Computed values

According to DFT-r2SCAN, K3Ga3As4O12 (I-43d) has an atomic volume of 19.1 Å3/atom.

According to vdW-DF2, CaMg$_2$WO$_6$ (R3, no. 146) has an atomic volume of 12.2 Å3/atom.

At the DFT-r2SCAN level, Hf$_3$Zr$_{13}$ (Amm2, no. 38) shows an atomic volume of 23.3 Å3/atom.

According to PET-OMAD-S (machine-learned potential), chalcopyrite ZnSnAs$_2$ (+2.4% uniaxial strain along [110]) has an atomic volume of 25.3 Å3/atom. Measurements on unstrained ZnSnAs2 (I-42d) find a volume of 25.04 Å³/atom (diffraction).